Computed values

With HSE, we obtain for Li$_2$FePuO$_6$ (lithium iron plutonium oxide) in R3 a largest unsigned sphere-projected magnetic moment among iron sites of 3.98 μB and a largest unsigned sphere-projected magnetic moment among plutonium sites of 1.57 μB.
Calculations on Sr$_3$Pd$_{16}$O$_{32}$ (strontium palladium oxide) in P$\bar{1}$ with HSE yield a largest unsigned sphere-projected magnetic moment among palladium sites of 0.43 μB and a largest unsigned sphere-projected magnetic moment among oxygen sites of 0.11 μB.
Calculations on PaAsSe in I4/mmm with HSE yield a largest unsigned sphere-projected magnetic moment among protactinium sites of 0.89 μB.
Calculations on Mn$_{15}$SnO$_{24}$ (manganese tin oxide) in R$\bar{3}$ with HSE yield a largest unsigned sphere-projected magnetic moment among manganese sites of 3.46 μB.
Calculations on copper(II) chromate (CuCrO$_4$) in C2/c with HSE yield a largest unsigned sphere-projected magnetic moment among copper sites of 0.72 μB.
Calculations on AcMoO$_4$ (actinium molybdenum oxide) in I4$_1$/a with HSE yield a largest unsigned sphere-projected magnetic moment among molybdenum sites of 0.45 μB.
With HSE, we obtain for Ce$_4$ReBr$_5$ (cerium rhenium bromide) in C2/m a largest unsigned sphere-projected magnetic moment among cerium sites of 1.03 μB and a largest unsigned sphere-projected magnetic moment among rhenium sites of 0.13 μB.
Calculations on CsCdUBr6 in P312 with HSE yield a largest unsigned sphere-projected magnetic moment among uranium sites of 2.79 μB.
Measurements on Bi2Fe4O9 (Pbam) find an ordered moment of 3.73 μB (single crystal, for Fe, 15 K, single-crystal neutron diffraction). Calculations on mullite-type Bi$_2$Fe$_4$O$_9$ with HSE yield a largest unsigned sphere-projected magnetic moment among iron sites of 4.00 μB and a largest unsigned sphere-projected magnetic moment among oxygen sites of 0.18 μB.
With HSE, we obtain for T′-La438 a largest unsigned sphere-projected magnetic moment among nickel sites of 1.44 μB.
With HSE, we obtain for Mg$_{30}$MnTiO$_{32}$ (magnesium manganese titanium oxide) in P4/mmm a largest unsigned sphere-projected magnetic moment among manganese sites of 4.21 μB and a largest unsigned sphere-projected magnetic moment among titanium sites of 1.33 μB.
Calculations on K$_2$MgZn$_3$F$_{12}$ (potassium magnesium zinc fluoride) in R$\bar{3}$m with HSE yield a largest unsigned sphere-projected magnetic moment among zinc sites of 0.20 μB and a largest unsigned sphere-projected magnetic moment among fluorine sites of 0.15 μB.
Calculations on Rb$_5$N$_2$I$_4$ in P2/m with HSE yield a largest unsigned sphere-projected magnetic moment among nitrogen sites of 0.15 μB.
Calculations on Ba2BiCoO5 in Cmc21 with HSE yield a largest unsigned sphere-projected magnetic moment among cobalt sites of 2.83 μB and a largest unsigned sphere-projected magnetic moment among oxygen sites of 0.26 μB.
Calculations on RbNa$_2$AgF$_8$ (rubidium sodium silver fluoride) in P$\bar{1}$ with HSE yield a largest unsigned sphere-projected magnetic moment among fluorine sites of 0.48 μB and a largest unsigned sphere-projected magnetic moment among silver sites of 0.38 μB.
Calculations on ZnMn5Cl12 in C2/m with HSE yield a largest unsigned sphere-projected magnetic moment among manganese sites of 4.51 μB.
Calculations on Sr$_2$La$_2$CuMnO$_8$ in P4/mmm with HSE yield a largest unsigned sphere-projected magnetic moment among manganese sites of 3.11 μB, a largest unsigned sphere-projected magnetic moment among copper sites of 0.86 μB and a largest unsigned sphere-projected magnetic moment among oxygen sites of 0.13 μB.
Calculations on OsO$_2$Br$_2$ in I4/mmm with HSE yield a largest unsigned sphere-projected magnetic moment among osmium sites of 0.65 μB and a largest unsigned sphere-projected magnetic moment among bromine sites of 0.15 μB.
Calculations on CsCrPuCl$_6$ (cesium chromium plutonium chloride) in C2 with HSE yield a largest unsigned sphere-projected magnetic moment among plutonium sites of 4.68 μB and a largest unsigned sphere-projected magnetic moment among chromium sites of 3.45 μB.
With HSE, we obtain for Ag$_3$O$_2$(CO$_3$)$_2$ in P2$_1$/c a largest unsigned sphere-projected magnetic moment among silver sites of 0.24 μB and a largest unsigned sphere-projected magnetic moment among oxygen sites of 0.11 μB.
With HSE, we obtain for Yb$_2$SnNbO$_6$ (ytterbium tin niobium oxide) in C2/m a largest unsigned sphere-projected magnetic moment among ytterbium sites of 0.74 μB.
Calculations on Zn3Cr4(PO4)6 in P-1 with HSE yield a largest unsigned sphere-projected magnetic moment among chromium sites of 2.40 μB.
Calculations on WMo$_2$Cl$_{12}$ (tungsten molybdenum chloride) in P$\bar{3}$1m with HSE yield a largest unsigned sphere-projected magnetic moment among molybdenum sites of 2.07 μB.
With HSE, we obtain for Mn$_3$FeSn$_2$(PO$_4$)$_6$ in P1 a largest unsigned sphere-projected magnetic moment among manganese sites of 4.12 μB and a largest unsigned sphere-projected magnetic moment among iron sites of 4.00 μB.
With HSE, we obtain for BiFe$_2$OsO$_8$ (bismuth iron osmium oxide) in Cmmm a largest unsigned sphere-projected magnetic moment among iron sites of 4.01 μB, a largest unsigned sphere-projected magnetic moment among osmium sites of 0.49 μB and a largest unsigned sphere-projected magnetic moment among oxygen sites of 0.12 μB.
Calculations on TlBaSrCa2Cu3O9 in Pm with HSE yield a largest unsigned sphere-projected magnetic moment among copper sites of 0.57 μB.
Experiment gives CaMn2O4 (orthorhombic, Pbcm) an ordered moment of 3.6 μB (for Mn, 4.2 K). With HSE, we obtain for CaMn$_2$O$_4$ (calcium manganese oxide) in I4$_1$/a a largest unsigned sphere-projected magnetic moment among manganese sites of 3.31 μB.
With HSE, we obtain for NiAu$_2$GaO$_6$ (nickel gold gallium oxide) in C2/c a largest unsigned sphere-projected magnetic moment among nickel sites of 0.91 μB.
With HSE, we obtain for NaAlCrF$_6$ (sodium aluminum chromium fluoride) in Imma a largest unsigned sphere-projected magnetic moment among chromium sites of 3.12 μB.
Calculations on CsRb$_2$MoF$_6$ (cesium rubidium molybdenum fluoride) in P2$_1$/c with HSE yield a largest unsigned sphere-projected magnetic moment among molybdenum sites of 1.76 μB.
Calculations on Ca2Y3Si3O13 in P63/m with HSE yield a largest unsigned sphere-projected magnetic moment among oxygen sites of 0.84 μB.
With HSE, we obtain for Ra2CeReO6 in Fm-3m a largest unsigned sphere-projected magnetic moment among rhenium sites of 1.37 μB.